compound; symmetry; functional; result; observed
portlandite (calcium dihydroxide); -; a hybrid's calculation of manganese's light (HSE06 ΔSCF on r2SCAN+U's structure, scaled to measurement); energy of Mn²⁺'s emission 1.66 eV; -
chalcopyrite cadmium germanium diarsenide; -; r2SCAN; formation energy -0.15 eV per atom; formation enthalpy -64.8 kJ/mol
monoclinic Ag₄AlIn₂; No. 8; r2SCAN; "elastic constant (C44) 20.3 GPa; elastic constant (C55) 24.4 GPa; elastic constant (C66) 7.5 GPa; elastic constant (C15) -3.2 GPa; elastic constant (C25) 4.1 GPa; elastic constant (C35) 1.3 GPa"; -
Ti5In; P-62m; r2SCAN; "mean Bader charge (Ti) 0.28 e; mean Bader charge (In) -1.41 e"; -
cobalt aluminide (110)/pentatungsten trisilicide (101) stack; -; r2SCAN+rVV10; "work of separation 3.99 J/m²; work of adhesion (at most twice the metal's surface energy) 3.99 J/m²; contact angle 61 degrees; spacing 1.89 Å"; -
FeRhIr; P3m1; r2SCAN; "interband ε2 (3 eV) 18; interband ε2 (5 eV) 6.1"; -
hexagonal AlLaSn; No. 187; HISS; lowest optical phonon at the zone centre (negative if imaginary) -65.94 cm⁻¹; -
cubic OSnTi₃; No. 221; r2SCAN; "colour CIELAB (L*) 80; colour CIELAB (a*) -1; colour CIELAB (b*) 13; colour CIELAB (C*) 13"; -